Simulation summary

compound, symmetry, case, method, remark, result, measured
CdInSbTe, R3m, -, r2SCAN with spin–orbit coupling, "The undoped crystal's own electrons and holes change the coefficient by 10 μV/K or more up to 10¹⁸ per cm³ at 600 K and up to 10¹⁹ at 900 K, and the second set's often at heavier doping and lower temperature too. Those values, of which some even have their sign reversed, hang on the gap, and on giving electrons and holes the same relaxation time. r2SCAN usually makes a gap too narrow. HSE06 gives these bands a gap of 0.55 eV", relaxation-time-normalized electrical conductivity of the undoped crystal at 300 K 0.0015 ×10¹⁸ per Ω m s; relaxation-time-normalized electrical conductivity of the undoped crystal at 600 K 0.092 ×10¹⁸ per Ω m s; relaxation-time-normalized electrical conductivity of the undoped crystal at 900 K 0.45 ×10¹⁸ per Ω m s, -
ZnIn₄P₄S, R3m, T = 300 K, r2SCAN+rVV10, -, wavenumber below which modes carry 50% of the heat in a polycrystal with 100 nm grains 59 cm^-1; wavenumber below which modes carry 90% of the heat in a polycrystal with 100 nm grains 112 cm^-1, -
CaAl₂As₂O₇, R32, -, r2SCAN, -, largest component of the Pockels tensor 0.95 pm/V; max. electro-optic FOM (n³r) 5.30 pm/V; largest electro-optic n³r normalised to the permittivity along the field 0.67 pm/V, -
Sc₃GaO₆, Cmc2₁, electron transport, r2SCAN with spin–orbit coupling, -, thermoelectric power at 300 K and a carrier density of 1e+18 cm⁻³ -779 uV/K; thermoelectric power at 300 K and a carrier density of 1e+19 cm⁻³ -581 uV/K; thermoelectric power at 300 K and a carrier density of 1e+20 cm⁻³ -383 uV/K; thermoelectric power at 300 K and a carrier density of 1e+21 cm⁻³ -190 uV/K, -
ordered Hg₀.₅Zn₀.₅Se, P3m1, -, PET-OMAD-S (machine-learned potential), without LO-TO splitting, highest-frequency Γ mode without LO–TO splitting 220 cm^-1, -
PbI2 on arsenene, -, -, r2SCAN+rVV10 with HSE06 band edges, this method failed a lab check: barrier for holes, valence band offset ΔEv (positive if lower in PbI₂) 1.111 eV, -
orpiment (As₂S₃), -, -, "PET-MAD (a learned potential that was trained on r2SCAN), at its own relaxed structure and not DFT's", -, average volume per atom 26.1 Å3/atom, volume 23.38 Å³/atom (diffraction)
Y₄Zn₄AlPb, P4/m, "-2.4% biaxial strain in (100), no Poisson relaxation", r2SCAN, -, mean NN distance 2.717 Å; d_min(Zn–first shell) 2.456 Å; largest Zn–ligand distance in the first coordination shell 3.121 Å, -
Ca₃Cu₂Zn₂As₄, P3̄m1, vanadium-for-zinc substitution, r2SCAN with HSE06 band edges, -, zero-phonon line energy E_ZPL for capture of a hole by the defect with charge -1 0.47 eV; E_rel (h⁺ capture at q = -1) 0.21 eV; avg. phonon energy (h⁺ capture at q = -1) 24 meV; lower bound on the electron–phonon coupling strength (Huang–Rhys S) for hole capture at defect charge -1 8.6; classical barrier for nonradiative hole capture in charge state -1 0.08 eV; PL peak position for radiative hole capture by the -1 charge state 0.26 eV, -
HfZrVN3, P63mc, -, PET-OMat-S (machine-learned potential), -, lowest zone-center optical phonon frequency (negative if imaginary) 47.60 cm^-1, -
(100) In₃Se₂S₂ surface, C2/m, terminated by S over In, r2SCAN+rVV10, -, surface energy per unit area 0.32 J/m², -
SrPd₄Pt₂, I4/mmm, -, r2SCAN, -, shear modulus G 47.8 GPa; E 130 GPa; Poisson's ratio ν 0.36; ρ_calc 12.3 g cm⁻³; bulk modulus 151 GPa; universal elastic anisotropy index 0.89, -
ordered Mg₀.₅Zn₀.₅S, R3m, spin-unpolarized, r2SCAN, -, calculated band gap Eg 3.03 eV, -
Bi₂GeO₅, Cmc2₁, -, r2SCAN, -, highest polar longitudinal optical phonon frequency 861 cm^-1, -
SmRu2, P63/mmc, "(0001) surface, ending in half a plane of Ru over Sm", r2SCAN, -, work function Φ 2.54 eV, -
RbTl₂UI₆, R3, -, r2SCAN+U, -, electron effective mass in the ab plane 4.8 m₀; electron mass parallel to the c-axis 2.0 m₀, -